DFT results

With r²SCAN, we obtain for monoclinic Ca8InSn2 in C2/m, #12 a distance to the convex hull of 63 meV/atom, a cohesive energy E_c of 2.82 eV per atom, a density of states at the Fermi energy of 0.45 per eV per atom, a bare linear specific-heat coefficient γ_b of 11.8 mJ/(mol K²), a calculated density of 3.04 g cm⁻³ and a formation energy E_f calculated with spin–orbit coupling (SOC) of -0.497 eV per atom.
Calculations on BaGe in Cmcm with r²SCAN yield a distance to the convex hull of 0.0 meV/atom, a cohesive energy E_c of 3.68 eV per atom, a density of states at the Fermi energy of 0.23 per eV per atom, a bare linear specific-heat coefficient γ_b of 1.06 mJ/(mol K²) and a calculated density of 5.27 g cm⁻³.
With r²SCAN, we obtain for monoclinic Zr3Ti2TaN6 in C2/m, #12 a distance to the convex hull of 82 meV/atom, a cohesive energy E_c of 7.03 eV per atom, a density of states at the Fermi energy of 0.40 per eV per atom, a bare linear specific-heat coefficient γ_b of 11.3 mJ/(mol K²), a calculated density of 8.02 g cm⁻³ and a formation energy E_f calculated with spin–orbit coupling (SOC) of -1.767 eV per atom.
Calculations on tetragonal SrGe2P2 in P42mc, #105 with r²SCAN yield an isochoric molar heat capacity at 50 K of 37.0 J/(mol K), an isochoric molar heat capacity at 100 K of 72.0 J/(mol K), an isochoric molar heat capacity at 200 K of 103.5 J/(mol K), an isochoric molar heat capacity at 298 K of 114.0 J/(mol K), an isochoric molar heat capacity at 600 K of 122.0 J/(mol K) and an isochoric molar heat capacity at 1000 K of 123.5 J/(mol K).
Calculations on rhombohedral Al2B4N5As in R3, #146 with GGA-PBEsol yield a min. optical phonon freq. at Γ (imag. as negative) of 214.8 cm⁻¹, an average ε_∞ of 5.933, an average linear CTE at 300 K of 3.485 ppm/°C, a macroscopic Grüneisen parameter at 300 K of 0.812, an isobaric heat capacity at 300 K of 165.1 J/(mol K) and a third-law entropy at 298.15 K of 108.23 J/(mol K).
Calculations on AuF in P21/m with r²SCAN+rVV10 yield an isochoric molar heat capacity at 50 K of 14.4 J/(mol K), an isochoric molar heat capacity at 100 K of 27.4 J/(mol K), an isochoric molar heat capacity at 200 K of 40.4 J/(mol K), an isochoric molar heat capacity at 298 K of 45.0 J/(mol K), an isochoric molar heat capacity at 600 K of 48.6 J/(mol K) and an isochoric molar heat capacity at 1000 K of 49.4 J/(mol K).
Calculations on trigonal Zr2Ni6Ga in P-3m1, #164 with r²SCAN yield a distance to the convex hull of 68 meV/atom, a cohesive energy E_c of 5.10 eV per atom, a density of states at the Fermi energy of 0.54 per eV per atom, a bare linear specific-heat coefficient γ_b of 11.34 mJ/(mol K²) and a calculated density of 8.39 g cm⁻³.
Calculations on KRu2O6 in P-31m with r²SCAN yield a distance to the convex hull of 36 meV/atom, a cohesive energy E_c of 4.58 eV per atom, a density of states at the Fermi energy of 0.19 per eV per atom, a bare linear specific-heat coefficient γ_b of 4.05 mJ/(mol K²) and a calculated density of 4.12 g cm⁻³.
With r²SCAN, we obtain for cubic CaYAgAu in F-43m, #216 a distance to the convex hull of 50 meV/atom, a cohesive energy E_c of 3.71 eV per atom, a density of states at the Fermi energy of 0.68 per eV per atom, a bare linear specific-heat coefficient γ_b of 6.36 mJ/(mol K²), a calculated density of 7.70 g cm⁻³ and a formation energy E_f calculated with spin–orbit coupling (SOC) of -0.596 eV per atom.
With r²SCAN, harmonic, we obtain for tetragonal silicon dioxide (SiO2) in I-42d, #122 (element: O) a high-to-low edge ratio of the lowest-lying vibrational band gap at the r2SCAN level (1 if no gap opens) of 1.07, a zero-point energy (r2SCAN) of 105.6 meV/atom, a DFT (r2SCAN) vibrational entropy at T = 298 K of 41.7 J/(mol K), a mean vibration frequency of oxygen atoms with the r²SCAN meta-GGA of 545 cm⁻¹, an O-sublattice mean force constant at the r2SCAN level of 420 N/m and a 1D u_rms(O) at 0 K (r2SCAN) of 0.0611 angstrom. Measurements on SiO2 (alpha quartz, P3121) find a standard entropy of 41.84 J/(mol K).
With PBEsol+DMFT, we obtain for orthorhombic perovskite strontium molybdenum trioxide (SrMoO3) in Imma, #74 (-1.6% biaxial strain parallel to (001)) an electronic specific heat coefficient C_el/T of 6.365 mJ/(mol K²). When SrMoO3 (Imma) is measured, the Sommerfeld coefficient is 7.9 mJ/(mol K²) (roughly, from the heat capacity, on single crystals).
Calculations on rhombohedral V2IrC in R-3m, #166 with r²SCAN yield a distance to the convex hull of 33 meV/atom, a cohesive energy E_c of 6.62 eV per atom, a density of states at the Fermi energy of 0.75 per eV per atom, a bare linear specific-heat coefficient γ_b of 7.12 mJ/(mol K²), a calculated density of 11.13 g cm⁻³ and a formation energy E_f calculated with spin–orbit coupling (SOC) of -0.599 eV per atom.
Calculations on monoclinic sodium metathioantimonite (NaSbS2) with r²SCAN yield an isochoric molar heat capacity at 50 K of 32.4 J/(mol K), an isochoric molar heat capacity at 100 K of 64.4 J/(mol K), an isochoric molar heat capacity at 200 K of 87.2 J/(mol K), an isochoric molar heat capacity at 298 K of 93.6 J/(mol K), an isochoric molar heat capacity at 600 K of 98.0 J/(mol K) and an isochoric molar heat capacity at 1000 K of 99.2 J/(mol K).
Calculations on tetragonal Hf4MoAl3 in P4/mmm, #123 with r²SCAN yield a distance to the convex hull of 101 meV/atom, a cohesive energy E_c of 5.54 eV per atom, a density of states at the Fermi energy of 0.52 per eV per atom, a bare linear specific-heat coefficient γ_b of 9.84 mJ/(mol K²), a calculated density of 9.98 g cm⁻³ and a formation energy E_f calculated with spin–orbit coupling (SOC) of -0.308 eV per atom.
With r²SCAN, we obtain for tetragonal Y4Ru3Au in P4/mmm, #123 a distance to the convex hull of 19 meV/atom, a cohesive energy E_c of 5.33 eV per atom, a density of states at the Fermi energy of 0.46 per eV per atom, a bare linear specific-heat coefficient γ_b of 8.64 mJ/(mol K²), a calculated density of 8.74 g cm⁻³ and a formation energy E_f calculated with spin–orbit coupling (SOC) of -0.484 eV per atom.
With r²SCAN, we obtain for orthorhombic ScRu2SiC in Cmcm, #63 a cohesive energy E_c of 6.37 eV per atom, a density of states at the Fermi energy of 0.50 per eV per atom, a bare linear specific-heat coefficient γ_b of 5.95 mJ/(mol K²) and a calculated density of 6.76 g cm⁻³.
Calculations on rhombohedral Cr2VMoO6 in R3, #146 with r²SCAN+U yield an isochoric molar heat capacity at 50 K of 12 J/(mol K), an isochoric molar heat capacity at 100 K of 53 J/(mol K), an isochoric molar heat capacity at 200 K of 137 J/(mol K), an isochoric molar heat capacity at 298 K of 183 J/(mol K), an isochoric molar heat capacity at 600 K of 230 J/(mol K) and an isochoric molar heat capacity at 1000 K of 242 J/(mol K).
With r²SCAN+rVV10, we obtain for monoclinic CdZnSe2 in Cm, #8 a phonon contribution to the entropy (T = 50 K) of 27.2 J/(mol K), a phonon contribution to the entropy (T = 100 K) of 65.2 J/(mol K), a phonon contribution to the entropy (T = 200 K) of 121.6 J/(mol K), a phonon contribution to the entropy (T = 298 K) of 158.8 J/(mol K), a phonon contribution to the entropy (T = 600 K) of 227.2 J/(mol K) and a phonon contribution to the entropy (T = 1000 K) of 277.6 J/(mol K).
Calculations on tetragonal FePd5Se in P4/mmm, #123 with r²SCAN yield a distance to the convex hull of 29 meV/atom, a cohesive energy E_c of 4.15 eV per atom, a density of states at the Fermi energy of 0.57 per eV per atom, a bare linear specific-heat coefficient γ_b of 9.38 mJ/(mol K²) and a calculated density of 10.07 g cm⁻³.
With r²SCAN, we obtain for ThRu2Si2 in I4/mmm a phonon contribution to the entropy (T = 50 K) of 13.0 J/(mol K), a phonon contribution to the entropy (T = 100 K) of 43.5 J/(mol K), a phonon contribution to the entropy (T = 200 K) of 99.0 J/(mol K), a phonon contribution to the entropy (T = 298 K) of 141.0 J/(mol K), a phonon contribution to the entropy (T = 600 K) of 222.5 J/(mol K) and a phonon contribution to the entropy (T = 1000 K) of 285.0 J/(mol K).
With r²SCAN, we obtain for tetragonal CaGaSn2 in I4/mmm, #139 a distance to the convex hull of 128 meV/atom, a cohesive energy E_c of 3.18 eV per atom, a density of states at the Fermi energy of 0.43 per eV per atom, a bare linear specific-heat coefficient γ_b of 4.04 mJ/(mol K²), a calculated density of 5.84 g cm⁻³ and a formation energy E_f calculated with spin–orbit coupling (SOC) of -0.318 eV per atom.
Calculations on orthorhombic MnFe14Si in Cmmm, #65 with r²SCAN yield a distance to the convex hull of 37 meV/atom, a cohesive energy E_c of 4.61 eV per atom, a density of states at the Fermi energy of 0.62 per eV per atom, a bare linear specific-heat coefficient γ_b of 23.5 mJ/(mol K²) and a calculated density of 7.66 g cm⁻³.
With r²SCAN, we obtain for monoclinic Ca3Ni4Al2 in C2/m, #12 a distance to the convex hull of 32 meV/atom, a cohesive energy E_c of 3.89 eV per atom, a density of states at the Fermi energy of 0.57 per eV per atom, a bare linear specific-heat coefficient γ_b of 12.06 mJ/(mol K²) and a calculated density of 4.01 g cm⁻³.
With r²SCAN, we obtain for tetragonal SrScPd2 in P4/mmm, #123 a distance to the convex hull of 39 meV/atom, a cohesive energy E_c of 4.23 eV per atom, a density of states at the Fermi energy of 0.58 per eV per atom, a bare linear specific-heat coefficient γ_b of 5.44 mJ/(mol K²) and a calculated density of 6.71 g cm⁻³.